Q: What does r²SCAN give for In₆YSr₅ (Immm, No. 71)?
A: The resistivity times mean free path along worst axis is 32.4 ×10⁻¹⁶ Ω m².

Q: What does r²SCAN give for CaTiF6 (Fm-3m) (+1% biaxial strain in the (001) plane)?
A: The energy relative to the unstrained cell is 1.252 meV/atom and the mean in-plane stress, positive in tension is 1.677 GPa.

Task: estimate the r2SCAN+D3(BJ) result for C₃H₃BrO₂ (Cmc2₁, No. 36) (at a pressure of 4 GPa).
Answer: volume 9.9 Å³ per atom
In the lab, C3H3BrO2 (Cmc21) at ambient pressure shows a volume of 12.01 Å³/atom (100 K, diffraction).

Task: estimate the r²SCAN result for Zn₂Mg₄Ca (Cmmm, No. 65).
Answer: bulk modulus 42 GPa

Q: What does r2SCAN with HSE06 band edges give for a F-on-O substitution in O3-RhNaO₂?
A: The unpaired electrons (charge +1) is 0.00, the unpaired electrons (charge 0) is 1 and the unpaired electrons (charge -1) is 0.00.

Q: What does r²SCAN give for NiSc₂Ge₃ (Cm, No. 8)?
A: The bulk modulus is 105 GPa.

Task: estimate the r²SCAN result for WCaO₄ (Cmc2₁, No. 36) (without spin polarization).
Answer: volume 12.8 Å³ per atom
Measurements on WCaO4 (I41/a) find a volume of 13.04 Å³/atom (298 K, diffraction).

Task: estimate the r²SCAN result for Mg14CrSn (Amm2).
Answer: nearest neighbours (Mg–Cr) 3.08 Å, nearest neighbours (Mg–Mg) 3.10 Å and nearest neighbours (Mg–Sn) 3.11 Å

Q: What does HSE give for V₂CaBa₂Si₄O₁₄ (P1, No. 1)?
A: The sizes of the largest moments within atomic spheres (V) is 1.44 μB.

Q: What does r2SCAN+rVV10 give for an As-on-Se substitution in Sc₂SSe₂ (Immm, No. 71) (10% As-doped)?
A: The net spin moment of the cell is 0.993 μB and the largest spin moment on one atom is 0.402 μB.

Task: estimate the r2SCAN+rVV10 shifted to the HSE06 gap result for Cd₂I₃Br (Pmm2, No. 25).
Answer: refractive index at long wavelengths 2.04, electronic permittivity 4.17, refractive index at 589 nm 2.13, birefringence at long wavelengths 0.058, birefringence at 589 nm 0.066 and Abbe number 16

Task: estimate the r²SCAN result for a (1 0 0) slab of Al₃Co₂₀B₆ (Fm3̄m, No. 225) (terminated by B over 2 Al and, on the other side, terminated by 4 Co over 4 Co and Co₄AlB₄).
Answer: mean surface energy 2.62 J/m² and mean tensile surface stress averaged over directions 0.8 N/m

Task: estimate the r²SCAN result for SnBi₂BaS₆ (P2₁/m, No. 11).
Answer: calculated band gap 0.68 eV

Q: What does r²SCAN give for HfAuIn (F-43m)?
A: The strongest Raman line is 138 cm-1, the strongest Raman line percent of area is 99, the strongest Raman line efficiency is 11000 ×10⁻⁹ per cm per sr, the total Raman efficiency is 11000 ×10⁻⁹ per cm per sr and the mean electronic permittivity is 18.83.

Q: What does r2SCAN+U+rVV10 give for InMnCeCl₆ (P3̄1c, No. 163)?
A: The energy above hull is 77 meV/atom and the density is 3.19 g/cm³.

Q: What does r2SCAN+rVV10 give for Mn₂TeS₆ (C2/m, No. 12) (T/K = 300)?
A: The lattice thermal conductivity is 9.8 W/(m K), the isotopically pure lattice thermal conductivity is 9.9 W/(m K), the lattice thermal conductivity in 100 nm grains is 5.8 W/(m K), the lattice thermal diffusivity is 5.4 mm²/s, the isochoric heat capacity is 1.81 MJ/(m³ K) and the heat capacity weighted anharmonic linewidth percent of frequency is 1.1.